Computed values

crystal	symmetry	case	method	remark	result	experiment
V2MoS4Se2	No. 164	-	vdW-DF2	-	net moment 0.2 μB per atom	-
(10-14) AlCuPdSr surface	No. 160	terminated by Cu over SrAl and, on the other side, terminated by Pd over SrAl	r2SCAN meta-GGA	-	mean surface energy 0.92 J/m²; mean tensile surface stress averaged over directions 0.6 N/m	-
SrMgFeP2O8	No. 2	-	r2SCAN+U	-	energy above hull 8 meV/atom; density 3.84 g/cm³	-
PbMg4SiO8	No. 156	-	RS-DDH	-	computed band gap 4.8 eV	-
ordered Ni3Sn0.75Ge0.25	No. 123	-	r2SCAN meta-GGA	-	resistivity times mean free path along worst axis 62.0 ×10⁻¹⁶ Ω m²; spin polarisation of current 17 %	-
ZrSn2F8	No. 12	-	rVV10	-	lattice constant a 10.38 Å; lattice constant b 7.701 Å; lattice constant c 4.975 Å; density 4.230 g/cm³; mean distance to the nearest neighbour 2.102 Å; β of the conventional cell 108.3 °	-
Li3InAl2S6	I-4	-	DFT (PBEsol)	-	elastic constant C13 39.74 GPa; elastic constant C33 60.73 GPa; elastic constant C44 30.09 GPa; Poisson's ratio (Hill average) 0.310; longitudinal speed of sound in a polycrystal 5.229 km/s; transverse speed of sound in a polycrystal 2.742 km/s	-
Zn2HgK2Br6	No. 2	-	r2SCAN+rVV10	-	quadrupole coupling size (Zn) 16.3 MHz; highest NQR line (Zn) 4.46 MHz	-
Sn2LiP2	No. 166	-	vdW-DF3-opt2	-	net moment 0.0 μB per atom	-
Zn5Pt6Pd	No. 71	-	r2SCAN meta-GGA	-	bulk modulus 201 GPa	-
In2S3	R-3c	Mn on In's site, in the growth that favours it most	r2SCAN with HSE06 band edges	-	formation energy with Fermi level at valence band top (charge -1) 1.84 eV	-
cubic TiBaO3	-	-	AM05	-	elastic constant C33 308 GPa; elastic constant C44 125 GPa; elastic constant C66 125 GPa	C44 108 GPa (cubic, single crystal, paraelectric phase)
La3B2C2N2	No. 12	-	HSE12	-	computed band gap 0.0 eV	-
amorphous B0.6Ba0.4O1.3/GaN	-	-	r2SCAN meta-GGA	a learned potential made the glass	insulator density 3.440 g/cm³; insulator's optical permittivity 2.477	-
(110) TlTh2 surface	No. 140	terminated by 2 Th over Th	r2SCAN meta-GGA	-	work function 2.8 eV	-
Na0.5K0.5NbO3/BaTiO3 heterojunction on a (001) Na0.5K0.5NbO3 substrate	-	-	a dielectric-dependent hybrid with spin–orbit coupling	this method failed a lab check: barrier for electrons	electron barrier from the first layer into the second 0.420 eV	-
RbSeO3F	No. 62	-	r2SCAN meta-GGA	-	electron mass (along b) 0.73 m_e; electron mass (along a) 0.74 m_e; electron mass (along c) 0.74 m_e	-
V4CrMnO12	No. 1	-	PBEsol+U	signs depend on the cell's orientation	piezoelectric stress coefficient (e21) -0.41 C/m²; piezoelectric stress coefficient (e22) -0.06 C/m²; piezoelectric stress coefficient (e23) 0.05 C/m²; piezoelectric stress coefficient (e24) 0.13 C/m²; piezoelectric stress coefficient (e25) -0.01 C/m²; piezoelectric stress coefficient (e26) 0.06 C/m²	-
Pb2GeSiS8	No. 12	-	r2SCAN meta-GGA	-	lowest optical phonon at the zone centre (negative if imaginary) -60.87 cm⁻¹	-
FeMn3	No. 71	double counting: fixed, bands: pbesol, kelvin: 600	PBEsol+DMFT at 600 K with a fixed double counting	-	magnetic ions' share of the states at the poorer edge of the gap by DMFT, taken as 0 if there is no gap or a wide band sets it 0.00 %	-
TaNiGa	F-43m	-	HSE06 hybrid DFT	-	computed band gap 0.5 eV	-
NiS2C2N2	No. 12	-	HSE06 hybrid DFT	-	computed band gap 3.0 eV	band gap 2.5 eV (powder, diffuse reflectance)
Ga7AlO12	P-1	at 600 K	r2SCAN meta-GGA	-	lattice thermal conductivity (a) 6.0 W/(m K); lattice thermal conductivity (b) 6.2 W/(m K); lattice thermal conductivity (c) 7.0 W/(m K)	-
CdTe(001) contacted by PdSi	-	-	r2SCAN with HSE06 band edges	this method failed a lab check: a barrier's change between two contacts on one III–V crystal; this method failed a lab check: a barrier's change between two nitrides or other such compounds on Si or Ge	electron barrier 0.55 eV; hole barrier 0.69 eV	-